At the OFR2 level, HfPb2 [P21/m, no. 11] shows a volume of 24.4 Å³/atom.
At the PET-MAD-S 1.6+D3(BJ) (machine-learned potential) level, AcF6Ga [R-3m, no. 166] (16 GPa) shows a volume of 11.2 Å³/atom.
At the r2SCAN+SOC level, AuPd [P3m1] shows a volume of 16.2 Å³/atom.
At the r2SCAN+U level, CaCr2EuO6 [Pmn21, no. 31] shows a volume of 10.8 Å³/atom.
According to DFT-PBEsol, BeLi2SiTe4 [I-4, no. 82] (4 GPa) has a volume of 24.3 Å³/atom.
According to r2SCAN+rVV10, Sc2SnTe4 [C2/m, no. 12] (nonmagnetic calculation) has a volume of 31.2 Å³/atom.
At the MACE-MPA-0 (machine-learned potential) level, Fe2GeMn4Si [P-4m2, no. 115] shows a volume of 11.3 Å³/atom.
At the DFT-r2SCAN level, Sr2Rh2Sn [C2/c] shows a volume of 24.5 Å³/atom.
According to DFT (LDA), platinum [Fm-3m, no. 225] (uniaxial strain ε = +1% along [001]) has a volume of 14.7 Å³/atom. Experiment gives unstrained Pt (Fm-3m) a volume of 15.09 Å³/atom (diffraction).
At the B3LYP level, ordered K0.5Na0.5O [P63/mmc, no. 194] shows a volume of 15.8 Å³/atom.
According to HSEsol, Sr7Ga16PoTe16Se16 [P2] has a volume of 29.4 Å³/atom.
At the PET-OMat-S (machine-learned potential) level, tetragonal zinc orthotitanate (biaxially strained by +0.75% in the (001) plane) shows a volume of 11.3 Å³/atom. Experimentally, unstrained Zn2TiO4 (P4322) has a volume of 10.81 Å³/atom (diffraction).
According to vdW-DF2, P-phase sodium niobate has a volume of 12.6 Å³/atom. In the lab, NaNbO3 (Pbcm) shows a volume of 11.89 Å³/atom (diffraction).
According to MACE-MPA-0 (machine-learned potential), BePb2S3 [Immm, no. 71] has a volume of 21.8 Å³/atom.
According to DFT-r2SCAN, In [Fm-3m] has a volume of 26.2 Å³/atom. In experiments on In (I4/mmm), the volume is 26.02 Å³/atom (diffraction).
According to DFT-r2SCAN, C2CdPTi4 [P-6m2, no. 187] has a volume of 13.8 Å³/atom.
At the DFT-HSE06 level, Ba3As2P4N8O6 [P-1] shows a volume of 13.8 Å³/atom.
At the PET-OMat-S (machine-learned potential) level, Ca6S8Zr [Fm-3m, no. 225] shows a volume of 24.4 Å³/atom.
At the r2SCAN+rVV10 level, 2H-VTe2 [P63/mmc] shows a volume of 25.7 Å³/atom. Measurements on VTe2 (C2/m) find a volume of 24.47 Å³/atom (diffraction).
At the r2SCAN+rVV10 level, LaZnSb [P3m1] shows a volume of 26.2 Å³/atom.
At the DFT-r2SCAN level, F6InSn [Fm-3m, no. 225] shows a volume of 18.5 Å³/atom.
According to DFT-r2SCAN, Cu2SnTi [Pmmn, no. 59] has a volume of 15.7 Å³/atom.
At the r2SCAN+rVV10 level, GeMoSe5 [P-1, no. 2] shows a volume of 26.5 Å³/atom.
At the DFT-r2SCAN level, FeGeMn4 [Cmmm, no. 65] shows a volume of 13.3 Å³/atom.
According to PET-OMAD-S (machine-learned potential), In2S2Se [I41md, no. 109] has a volume of 30.5 Å³/atom.
According to DFT-r2SCAN, Al2FNaO6Sb2 [R32, no. 155] has a volume of 16.0 Å³/atom.
According to DFT-r2SCAN, CuF6Sn [P-1, no. 2] (uniaxial strain ε = -3% along [010]) has a volume of 12.9 Å³/atom. When unstrained CuF6Sn (P-1) is measured, the volume is 13.44 Å³/atom (diffraction).
At the PBE+D3 level, copper zinc silicon sulfide [Pmn21, no. 31] shows a volume of 17.7 Å³/atom. As measured, Cu2ZnSiS4 (Pmn21) has a volume of 18.26 Å³/atom (296 K, diffraction).
According to DFT-r2SCAN, CaWO4 [I41/a] has a volume of 13.0 Å³/atom. Experiment gives CaWO4 (I41/a) a volume of 13.03 Å³/atom (diffraction).
According to r2SCAN+rVV10, Ni3P2 [Cmcm] (no spin) has a volume of 12.3 Å³/atom.
At the DFT-r2SCAN level, Cs3KPb4 [Cmcm] shows a volume of 49.1 Å³/atom.
At the DFT-r2SCAN level, Au5Zn [P4/mmm, no. 123] shows a volume of 16.9 Å³/atom.